compound  theory  cell volume per atom [Å³/atom]  measured
cubic indium mononitride  DFT-PBE  16.0  InN (P63mc): volume = 15.39 Å³/atom (diffraction)
body-centered cubic elemental lithium  DFT-PBEsol  20.1  volume = 21.05 Å³/atom (20 K, diffraction)